DFT results

Within mBEEF, a (100)-oriented In<sub>2</sub>Ga<sub>2</sub>S<sub>3</sub>Se<sub>3</sub> surface [C2] (9.5 Å thick) (remark: doubtful: it includes the strain energy of another functional's geometry) is found to have a surface energy of 0.2 J/m2.
Within r²SCAN, Bi3In5O12 [Ia-3d] is found to have an electrons per atom (filled shells, In 5p) of 0.7, a band centre from the valence band top (filled shells, In 5p) of -3.15 eV, an electrons per atom (filled shells, O 2p) of 4.9 and a band centre from the valence band top (filled shells, O 2p) of -2.28 eV.
An Al-on-Hg antisite defect in defect chalcopyrite HgAl<sub>2</sub>Se<sub>4</sub> (in the growth regime where the defect forms most readily) was studied in r2SCAN with HSE06 band edges (remark: further charges may be stable), where its formation energy with Fermi level in mid gap equals -0.31 eV.
Within r2SCAN+rVV10, HI3O8 [P21/c] is found to have a volume of 13 Å³/atom. As measured, it has a volume of 13.78 Å³/atom (299 K, diffraction).
LaTa7O19 [P-6c2] was studied in r²SCAN, where its theoretical least direct gap slope with log volume equals -1.46 eV and its hydrostatic bulk modulus equals 201 GPa.
Within HSE, PtGeSi [P-62m] is found to have a lowest optical phonon at the zone centre (negative if imaginary) of -95.53 cm⁻¹.
GaAl5SbAs5 [Pmm2] (+4.5% shear strain between [100] and [010]) was studied in r²SCAN, where its theoretical band gap equals 1.2 eV.
CaMo3N5 [Pma2] (no spin) was studied in r²SCAN, where its volume equals 12 Å³/atom.
IrSnPb [P4/nmm] ((1+1) SL) was studied in mBEEF, where its formation energy equals -0.1 eV/atom.
Ca<sub>6</sub>Cu<sub>2</sub>Sn<sub>7</sub> [C2/m] was studied in r²SCAN, where its highest phonon frequency equals 196 cm-1, its mean phonon frequency equals 125 cm-1, its Debye temperature of the mean phonon frequency equals 239 K, its widest phonon gap equals 0 cm-1, its zero point energy equals 23.2 meV/atom and its isochoric specific heat at 298 K equals 0.302 J/(g K).
Within r2SCAN+rVV10 shifted to the HSE06 gap, C15H17AuBrN5 [P-1] is found to have a refractive index at 589 nm (at 38° from a) of 1.74, a refractive index at 589 nm (at 26° from b) of 1.80 and a refractive index at 589 nm (at 21° from c) of 1.90.
Within r²SCAN, CrP [Cmcm] is found to have a lowest optical phonon at the zone centre (negative if imaginary) of 123.5 cm⁻¹.